{"compound": "Ba3Sr2Ti5O15", "space_group": "#12", "system": "r2SCAN-optimized structure", "observed": "Ba0.6Sr0.4TiO3 (alloy, Pm-3m): optical gap 3.1 eV (ceramic, UV-vis absorption)", "method": "r2SCAN0", "calculated E_gap [eV]": 4.30}
{"compound": "FeAsO4", "space_group": "#82", "method": "DFT-HSE06", "calculated E_gap [eV]": 4.50}
{"compound": "spurrite (Ca5Si2O8(CO3))", "system": "O-site F (F_O), 4e position (0.03, 0.15, 0.62), grown under conditions most conducive to this defect", "method": "r2SCAN with HSE06 band edges", "remark": "further charges may be stable", "defect formation enthalpy with the Fermi energy at midgap [eV]": 1.32}
{"compound": "HfTaRu2", "space_group": "#225", "method": "DFT-r2SCAN", "volume magnetization μ0M [T]": 0.056, "electron spin polarisation at εF [%]": 41}
{"compound": "CaPbSn2Cl8", "space_group": "#2", "method": "r2SCAN+rVV10", "electron density-of-states effective mass [mₑ]": 2.0, "conduction-band effective DOS at 300 K [cm^-3]": 7e+19, "ΔE to next CB [eV]": 0.14, "mh* [mₑ]": 1.6, "valence band DOS mass [mₑ]": 3.4, "VB effective density of states at 300 K [cm^-3]": 1.6e+20}
{"compound": "Mg2SnSe4", "space_group": "I-42m", "method": "evGW0@r2SCAN", "calculated minimum direct band gap [eV]": 3.516}
{"compound": "ZnAs2F12", "space_group": "#2", "method": "HSE06+BSE", "ground-state direct-exciton binding energy [eV]": 2.589, "energy of the first bright exciton [eV]": 5.136, "refractive index n at 589 nm with electron-hole interaction": 1.554}
{"compound": "ScInTe3", "space_group": "#36", "method": "r2SCAN + SOC", "remark": "The undoped crystal's own electrons and holes change the coefficient by 10 μV/K or more up to 10¹⁸ per cm³ at 600 K and up to 10¹⁹ at 900 K, and the second set's often at heavier doping and lower temperature too. Those values hang on the gap, and on giving electrons and holes the same relaxation time. r2SCAN usually makes a gap too narrow. HSE06 gives these bands a gap of 0.86 eV", "undoped a-axis Seebeck coefficient at 300 K [μV/K]": 401, "undoped a-axis Seebeck coefficient at 600 K [μV/K]": 171, "undoped a-axis Seebeck coefficient at 900 K [μV/K]": 110, "b-axis Seebeck coefficient αb (undoped, T = 300 K) [μV/K]": 927, "b-axis Seebeck coefficient αb (undoped, T = 600 K) [μV/K]": 527, "b-axis Seebeck coefficient αb (undoped, T = 900 K) [μV/K]": 396}
{"compound": "TaSi2AsP3", "space_group": "#62", "method": "DFT-r2SCAN", "site magnetic moment (max.) [μB]": 0.25, "volume magnetization μ0M [T]": 0.00, "absolute DOS spin polarization at EF [%]": 0.00, "min(E_non-FM) − EFM [meV per magnetic atom]": -8}
{"compound": "TlAg6F12", "space_group": "R-3", "method": "DFT-r2SCAN", "absolute value of the spin moment μS at the Ag site (SOC included) [μB]": 0.31, "total spin magnetic moment with spin-orbit coupling [μB per formula unit]": 2.94}
{"compound": "cubic YP (100) on top of tetragonal AuI (001)", "method": "r2SCAN+rVV10", "remark": "this method failed a lab check: work of separation", "work of separation per unit area [J/m2]": 0.32}
{"compound": "PdPtZn3Sn2", "space_group": "#194", "method": "DFT-r2SCAN", "ε2 at 3 eV excluding the intraband (Drude) term": 9.4, "ε2 at 5 eV excluding the intraband (Drude) term": 7.8}
{"compound": "K2RuI6", "space_group": "#225", "method": "WC", "total magnetic moment per atom [Bohr magnetons per atom]": 0.21}
{"compound": "M'-YTaO4", "space_group": "#13", "system": "evaluated at temperature T = 300 K", "method": "DFT-r2SCAN", "median free path of the heat carriers [nm]": 23, "median group velocity vg of the heat carriers [km/s]": 2.9, "median lifetime of the phonons responsible for heat conduction [ps]": 7.3}
{"compound": "Cd6ZnS7", "space_group": "#22", "system": "Cd-site Hg (Hg_Cd) (site 1 of 3), substituted fraction x = 1/12", "method": "DFT-PBEsol", "substitution energy E_sub [eV]": 0.90}
{"compound": "CsSrInBr6", "space_group": "P312", "method": "r2SCAN+rVV10", "calculated direct gap Eg^dir [eV]": 3.44}
{"compound": "Co3Ga", "space_group": "#225", "system": "Co-site Ir (Ir_Co) (next to 8 Co), substituted fraction x = 1/24", "method": "PET-OMat-S (machine-learned potential)", "substitution energy E_sub [eV]": 0.39}
{"compound": "Ba3NiRu2O9", "space_group": "#194", "system": "evaluated at temperature T = 300 K", "method": "r2SCAN+U", "50% quantile of the κL-weighted phonon frequency distribution for a 100 nm grain size [cm⁻¹]": 66, "90% quantile of the κL-weighted phonon frequency distribution for a 100 nm grain size [cm⁻¹]": 208}
{"compound": "C-type Sc2O3", "system": "vacancy-F pair (Va_Sc–F_O)", "method": "DFT-HSE06", "Eb (F_O^{•} + Va_Sc′′′ → (F_O-Va_Sc)′′, positive means attraction) [eV]": 1.37}
{"compound": "GaAl6Sb4As3", "space_group": "R3m", "system": "+3% biaxial strain in the (0001) plane, other dimensions held", "method": "DFT-HSE06", "mean distance to the closest neighbouring atom [Å]": 2.582, "d_min(As–first shell) [Å]": 2.484, "longest As–X distance (X = first-shell neighbor) [Å]": 2.608}
{"compound": "CaIn2ZrO6", "space_group": "R3", "method": "r2SCAN shifted to the HSE06 gap", "refractive index at 589 nm (E ⊥ c)": 2.03, "refractive index along the c axis at 589 nm": 1.98}
{"compound": "Na2UGeO6", "space_group": "#84", "method": "DFT-HSE06", "calculated direct gap Eg^dir [eV]": 4.47, "calculated electronic band gap Eg with SOC included [eV]": 4.18, "calculated lowest direct bandgap including spin-orbit interaction [eV]": 4.18}
{"compound": "AgIn2SbTe2", "space_group": "#36", "method": "r2SCAN + SOC", "remark": "The undoped crystal's own electrons and holes change the coefficient by 10 μV/K or more up to 10¹⁸ per cm³ at 300 K, up to 10¹⁹ at 600 K and up to 10²⁰ at 900 K, and the second set's often at heavier doping and lower temperature too. Those values, of which some even have their sign reversed, hang on the gap, and on giving electrons and holes the same relaxation time. r2SCAN usually makes a gap too narrow. HSE06 gives these bands a gap of 0.35 eV", "undoped a-axis Seebeck coefficient at 300 K [μV/K]": -329, "undoped a-axis Seebeck coefficient at 600 K [μV/K]": -221, "undoped a-axis Seebeck coefficient at 900 K [μV/K]": -241, "b-axis Seebeck coefficient αb (undoped, T = 300 K) [μV/K]": -190, "b-axis Seebeck coefficient αb (undoped, T = 600 K) [μV/K]": -143, "b-axis Seebeck coefficient αb (undoped, T = 900 K) [μV/K]": -164}
{"compound": "NaAgZn4Sc2O8", "space_group": "#194", "method": "DFT-r2SCAN", "total magnetic moment per atom [Bohr magnetons per atom]": 0.00}
{"compound": "Zn2AuAlTe4", "space_group": "#121", "system": "temperature: 300", "method": "DFT-r2SCAN", "c-axis lattice thermal conductivity at 300 K from the Boltzmann transport equation with r2SCAN [W/(m·K)]": 1.14}
{"compound": "Na3Al2As3", "space_group": "Cmcm", "method": "DFT-r2SCAN", "non-SOC r2SCAN band gap [eV]": 1.83}
{"compound": "Ba4Zr3TiO12", "space_group": "#107", "system": "Zr 3d, reference: zirconium, in space group 194", "method": "DFT-r2SCAN", "binding energy EB (E_VBM = 0) [eV]": 179.23, "BE shift [eV]": 0.43, "initial-state core-level shift [eV]": -1.75, "BE shift due to core-hole screening [eV]": 2.18}
{"compound": "Ca2RuPdSn4", "space_group": "#38", "method": "DFT-r2SCAN", "EFG Vzz (Ru) [×10²¹ V/m²]": -4.42, "Ru-site field-gradient asymmetry parameter": 0.58, "Ru quadrupolar coupling constant CQ (absolute value) [MHz]": 49.2, "highest nuclear quadrupole resonance frequency of ruthenium [MHz]": 13.9, "EFG Vzz (Pd) [×10²¹ V/m²]": 3.37, "Pd-site field-gradient asymmetry parameter": 0.71}
{"compound": "melt-quenched amorphous In17Se83", "method": "r2SCAN+rVV10", "remark": "a learned potential made the glass", "mass density (ρ) [g/cm³]": 4.81}
{"compound": "K2MnS2", "space_group": "#72", "system": "uniaxial strain ∥ [100]: +0.75%", "observed": "K2MnS2 (Ibam): a = 6.932, b = 12.636, c = 6.179 Å (diffraction, on the paper's own axes)", "method": "DFT-r2SCAN", "unit-cell edge length a [Å]": 6.916, "lattice constant b [Å]": 12.63, "lattice parameter c [Å]": 6.261, "calculated density [g/cm³]": 2.396, "mean distance to the closest neighbouring atom [Å]": 2.732, "d_min(S–first shell) [Å]": 2.441}
{"compound": "perovskite YTiO3", "method": "HSE06+D3", "elastic constant C33 [GPa]": 300, "elastic constant C44 [GPa]": 77.8, "elastic constant C66 [GPa]": 100}
{"compound": "LuCuS2", "space_group": "#156", "system": "evaluated at temperature T = 600 K", "method": "DFT-r2SCAN", "median free path of the heat carriers [nm]": 34, "median group velocity vg of the heat carriers [km/s]": 2.2, "median lifetime of the phonons responsible for heat conduction [ps]": 14}